First-principles data

## hexagonal Pt3Cr (P63/mmc), uudd state
AM05 results
largest spin moment on one atom: 2.385 μB
energy relative to the parallel start: 19.21 meV per Cr atom
experimental value: Pt3Cr (Pm-3m): ordered moment 2.88 μB (for Cr, polarized neutron diffraction)

## MnPS3 (C2/m)
LDA results
largest spin moment on one atom: 4.317 μB
experimental value: ordered moment 4.43 μB (monoclinic layered, antiferromagnetic, for Mn, neutron powder diffraction)

## Na2NiCrF7 (Imma), -1% biaxial strain in the (001) plane
PBEsol results
largest spin moment on one atom: 2.837 μB
energy relative to the unstrained cell: 1.418 meV/atom
mean in-plane stress, positive in tension: -1.409 GPa

## Li5CrCl8 (Cmmm)
optB88-vdW+U results
largest spin moment on one atom: 3.088 μB

## rhombohedral SnMnTlKI6 (R3)
HSE06 results
largest spin moment on one atom: 4.549 μB

## CoC4N2H4Cl2, 2D sheet
HSE06 results
largest spin moment on one atom: 2.693 μB

## tetragonal FeMnCeGe2 (I-4m2)
r2SCAN results
largest spin moment on one atom: 3.608 μB

## VSi2O6 (C2/c), (001) surface, 10.0 Å film
HSE06 results
largest spin moment on one atom: 1.476 μB

## monoclinic MnSc2Mg2S6 (C2/m)
TASK results
largest spin moment on one atom: 4.535 μB

## C6H18Cr2N12 (R-3), at 1 GPa
HSE06 results
largest spin moment on one atom: 2.724 μB

## trigonal CrRbTeO6 (P312), under 15 GPa
r2SCAN+SOC results
largest spin moment on one atom: 1.105 μB
largest orbital moment on one atom, in size: 0.004 μB

## Fe2BiSbO8 (Immm)
r2SCAN results
largest spin moment on one atom: 4.046 μB

## Rb4Ni7Sn2 (R-3m)
PBE results
largest spin moment on one atom: 0.720 μB

## Cs2RhF4Cl2 (I4/mmm), (100) surface, 3.5 Å film
WC results
largest spin moment on one atom: 0.681 μB

## Cs2MnCl6 (Fm-3m)
PBEsol results
largest spin moment on one atom: 2.783 μB

## orthorhombic V2MgO5 (Cmcm), under 12 GPa
LAK results
largest spin moment on one atom: 1.017 μB